Computed values

orthorhombic Cu₂HgGeTe₄ (Ama2) by r2SCAN meta-GGA => density 6.525 g/cm³, mean distance to the nearest neighbour 2.593 Å, lattice constant a 8.763 Å, lattice constant b 8.666 Å, lattice constant c 12.21 Å [observed: Cu2HgGeTe4 (stannite, I-42m): density = 6.783 g/cm³ (300 K, X-ray)]
monoclinic C₁₂H₆Li₂O₄ (dilithium naphthalenedicarboxylate) (P2₁/c) by r²SCAN+rVV10 => bulk modulus 34 GPa
KScO2 (R3m) by HSE06 hybrid DFT => calculated band gap 5.61 eV
CoAsTe (P21/c) by r2SCAN meta-GGA => shear modulus 83.4 GPa, Young's modulus 201 GPa, Poisson ratio 0.20, density 7.85 g/cm³, hydrostatic bulk modulus 112 GPa, universal anisotropy index 0.35
Sc2W2Si2C (C2/m) by r2SCAN meta-GGA => volume 16.0 Å³ per atom
monoclinic nickel palladium silicide NiPdSi₂ (P2₁/m), single arsenic impurity atom by r2SCAN meta-GGA (remark: it replaces Si) => heat of solution at saturation 0.65 eV, change of volume 4.1 Å³ per solute atom
monoclinic Li₂Sn(OH)₆·2H₂O (P2₁/c), calculated at 300 K by r²SCAN+rVV10 => cubic forces at classical thermal displacements percent of harmonic 21
hexagonal MgSn₅ intermetallic (P-62m), (10-10) surface plane, 19.7 Å slab by DFT-LDA (remark: doubtful: it includes the strain energy of another functional's geometry) => surface energy 0.48 J/m²
P-4m2 AlInP2(100) [zincblende (110)] on Cmc21 HfGeTe4(010) by r²SCAN+rVV10 with HSE06 band edges => valence offset (film less substrate) -0.51 eV, conduction offset (film less substrate) 1.03 eV
CaRuRhP2 (I-4m2) by r2SCAN meta-GGA => plasma frequency 3.86 eV, rms Fermi velocity 5.04 ×10⁵ m/s, resistivity times mean free path 17.9 ×10⁻¹⁶ Ω m², lowest plasma frequency 3.61 eV, highest plasma frequency 4.32 eV, resistivity times mean free path along best axis 15.6 ×10⁻¹⁶ Ω m²
monoclinic P₂Se₅ (diphosphorus pentaselenide) (P2₁/c) by revTPSS => energy of formation -0.03 eV per atom
orthorhombic cesium barium gallium telluride CsBa₂GaTe₄ (Pnma) by r²SCAN+rVV10 => volume 38.9 Å³ per atom
orthorhombic magnesium vanadium oxide Mg₃VO₄ (Cmmm) by r²SCAN+U => electron density of states mass 0.38 m_e, effective density of conduction states at 300 K 5.8e+18 per cm³, distance to the next conduction band of its spin 1.42 eV, hole mass 3.6 m_e, hole density of states mass 8.5 m_e, effective density of valence states at 300 K 6.2e+20 per cm³
Ag2CdSnS4 (I-42m), S vacancy, in the growth that favours it most by r²SCAN+rVV10 with HSE06 band edges => formation energy with Fermi level in mid gap 1.62 eV
tetragonal lanthanum zinc silicide LaZn₃Si (I4mm) by DFT (PBEsol) => bulk modulus 89 GPa
orthorhombic Bi₂FeSbO₈ (Cmmm) by r²SCAN+U => net moment 0.35 μB per atom
Pnnm RuSb2(010) on I41/a CaZnF4(101) by r²SCAN+rVV10 with HSE06 band edges => valence offset (film less substrate) 4.46 eV, conduction offset (film less substrate) -2.84 eV
tetragonal ordered Zr₀.₈Ti₀.₂Rh (P4/mmm) by r2SCAN meta-GGA => wavelength (dip in reflectance) 480 nm, reflectance (dip in reflectance) 42 %
InGa3S5 (R32) by r²SCAN+rVV10 => density 3.84 g/cm³, energy above competing phases 75 meV/atom, cohesive energy 3.73 eV/atom
monoclinic lanthanum zinc ruthenium oxide La₂ZnRuO₆ (P2₁/m) by r2SCAN meta-GGA => net moment 0.00 μB per atom
hexagonal calcium yttrium nickel carbide CaYNi₈C₂ (P6/mmm) by r2SCAN meta-GGA (remark: metallic, and in good metals electrons carry most of the heat) => bulk over shear modulus 2.78, longitudinal sound speed 5.86 km/s, transverse sound speed 2.89 km/s, mean sound speed 3.24 km/s, Debye temperature 423 K, minimum lattice thermal conductivity 1.2 W/(m K)
β-gallium sesquioxide, Li–Fe defect pair (Liᵢ–Fe(Ga)) by HSE06 hybrid DFT => binding energy (positive if they attract) (Fermi level at the host's own trapped hole's level) -0.29 eV, binding energy (positive if they attract) (Fermi level at mid-gap) 0.03 eV, binding energy (positive if they attract) (Fermi level at the conduction band's bottom) 0.71 eV, binding energy (positive if they attract) (between neutral defects) 1.10 eV
rhombohedral MgTe (magnesium telluride) (R-3m) by r²SCAN+rVV10 => calculated least direct gap with spin-orbit coupling 2.90 eV [observed: MgTe (F-43m): band gap = 3.5 eV (quoted in the Experimental column of Table 1)]
La2AuAlTe5 (Cmc21) by r²SCAN+rVV10 => nearest neighbours (Al–Te) 2.66 Å, nearest neighbours (Au–Te) 2.66 Å, nearest neighbours (La–Te) 3.26 Å
monoclinic Ag₂SiS₃ (P2₁/c) by r2SCAN meta-GGA => static permittivity 10.4
Pd8TeSe2 (C2/m) by r2SCAN meta-GGA => energy of formation -0.18 eV per atom
hexagonal GeTe (germanium(II) telluride) (P6₃mc) by HSE06 hybrid DFT => calculated band gap 0.00 eV [observed: GeTe (R3m): optical gap = 0.8 eV (crystalline, approximate absorption edge, probably Burstein-shifted above the true gap)]
tetragonal manganese nickel zinc carbide Mn₂NiZnC (P4/mmm), moments aligned ↑↑↓ by AM05 => largest spin moment on one atom 1.706 μB, energy relative to the parallel start 23.40 meV per Mn atom
CdS(110) (F-43m)/ZnWO₄(110) (P2/c) by r²SCAN+rVV10 => work of separation 0.554 J/m², shortest distance across 2.26 Å, interface dipole -0.723 eV
rhombohedral Rb₅CuSbAs (R3m) by rev-vdW-DF2 => lowest optical phonon at the zone centre (negative if imaginary) 36.66 cm⁻¹
monoclinic Nb₅V intermetallic (C2/m) by r2SCAN meta-GGA => nearest neighbours (Nb–Nb) 2.81 Å, nearest neighbours (Nb–V) 2.81 Å
Zr2NiP (Amm2) by r2SCAN meta-GGA => volume 16.7 Å³ per atom